First-principles data

Task: estimate the DFT (PBEsol) result for InGaN2 (space group P3m1) ((0001) in-plane biaxial strain of -1.2%).
Answer: calculated electronic band gap 0.3 eV
Experimentally, In0.5Ga0.5N (alloy, wurtzite, P63mc) has a band gap of 1.75 eV (film, 295 K, optical absorption).

Task: estimate the DFT (PBEsol) result for AlB2-type yttrium diboride.
Answer: calculated electronic band gap 0.0 eV
In the lab, YB2 (P6/mmm) shows a band gap of 0 eV (metallic, no gap).

Q: What does DFT (r2SCAN) give for AcTaO4 (space group Cmc21)?
A: The calculated electronic band gap is 3.8 eV.

Task: estimate the DD-r2SCANH with spin-orbit coupling result for CaMgGe (space group Pnma).
Answer: calculated electronic band gap 0.4 eV

Q: What does r2SCANh give for MgBe2H6 (space group C2)?
A: The calculated electronic band gap is 6.3 eV.

Task: estimate the HSEsol result for NaAl4As3Te2 (space group Amm2).
Answer: calculated electronic band gap 1.1 eV

Q: What does r2SCAN+rVV10 give for SiP3OF2 (space group P1)?
A: The calculated electronic band gap is 0.9 eV.

Q: What does DFT (r2SCAN) give for CaCO2(SO4) (space group C2/c)?
A: The calculated electronic band gap is 5.9 eV.

Task: estimate the rev-vdW-DF2 result for Ta2Te3 (space group C2/m).
Answer: calculated electronic band gap 0.0 eV

Task: estimate the hybrid DFT (HSE06) result for K2NbO3Cl (space group Aem2).
Answer: calculated electronic band gap 3.4 eV

Q: What does DFT (PBE) give for CuAl3 (space group C2/m) (under uniaxial strain of +2.4% in the [100] direction)?
A: The calculated electronic band gap is 0.0 eV.

Q: What does HSE06@PBE give for In3GaP3As (space group Pmm2) (+2.4% biaxial strain in the (001) plane, other dimensions held)?
A: The calculated electronic band gap is 0.9 eV.

Q: What does hybrid DFT (HSE06) give for CsRb2Bi (space group Fm-3m)?
A: The calculated electronic band gap is 0.9 eV.

Task: estimate the r2SCAN+rVV10 result for Mn(NH3)O (space group P21/m).
Answer: calculated electronic band gap 1.5 eV

Q: What does hybrid DFT (HSE06) give for WOI3 (space group Immm)?
A: The calculated electronic band gap is 0.8 eV.

Task: estimate the hybrid DFT (HSE06) result for NaMgSb (space group F-43m).
Answer: calculated electronic band gap 1.5 eV

Q: What does hybrid DFT (HSE06) give for BiOBr2 (space group C2/m)?
A: The calculated electronic band gap is 2.4 eV.

Q: What does r2SCAN+rVV10 give for AuGe2SbTe4 (space group Cmmm)?
A: The calculated electronic band gap is 0.0 eV.

Task: estimate the HSEsol result for magnesium polonide (space group P63mc).
Answer: calculated electronic band gap 1.8 eV

Task: estimate the hybrid DFT (HSE06) result for LiCa2LuO4 (space group Fmm2).
Answer: calculated electronic band gap 5.8 eV

Task: estimate the r2SCAN+rVV10 result for C3Bi (space group R-3m).
Answer: calculated electronic band gap 0.0 eV

Q: What does hybrid DFT (HSE06) give for Cs2Na2HfTe4 (space group C222)?
A: The calculated electronic band gap is 2.9 eV.

Task: estimate the r2SCAN+rVV10 result for rubidium monouranate (space group I4/mmm).
Answer: calculated electronic band gap 2.1 eV

Task: estimate the DFT (r2SCAN) result for L12 scandium trialuminide (at 10 gigapascals).
Answer: calculated electronic band gap 0.0 eV